First-principles data

Task: estimate the DFT (r2SCAN) result for tetragonal Pt8Ni4Y [#139].
Answer: formation energy -0.36 eV per atom

Q: What does hybrid DFT (HSE06) give for scheelite-type ZrGeO4?
A: The formation energy is -2.66 eV per atom.

Q: What does DFT (r2SCAN) give for orthorhombic TlLi [#64]?
A: The formation energy is -0.16 eV per atom.
As measured, TlLi (Pm-3m) has a formation enthalpy of -53.55 kJ/mol (293 K, quoted from Kubaschewski).

Q: What does r²SCAN+rVV10 give for Ra2PuS6 [P42/nmc]?
A: The formation energy is -1.73 eV per atom.

Task: estimate the DFT (r2SCAN) result for hexagonal In6Pd4Ba [#187].
Answer: formation energy -0.61 eV per atom

Q: What does DFT (r2SCAN) give for Sr2Ca2In2N [I41/amd]?
A: The formation energy is -0.71 eV per atom.

Task: estimate the RPA@r²SCAN result for tetragonal BiLiO2 [#129].
Answer: formation energy -1.55 eV per atom

Task: estimate the hybrid DFT (HSE06) result for orthorhombic Cu2NiSc3 [#65].
Answer: formation energy -0.36 eV per atom

Q: What does DFT (r2SCAN) give for tetragonal IrRhBiO6 [#102]?
A: The formation energy is -0.93 eV per atom.

Q: What does r²SCAN+U+rVV10 give for trigonal Mn2HgK3Cl9 [#164]?
A: The formation energy is -1.69 eV per atom.

Task: estimate the r²SCAN+U result for Ni5O6 [C2/m].
Answer: formation energy -1.08 eV per atom

Q: What does DFT (r2SCAN) give for triclinic Pt2BiO4 [#2]?
A: The formation energy is -0.84 eV per atom.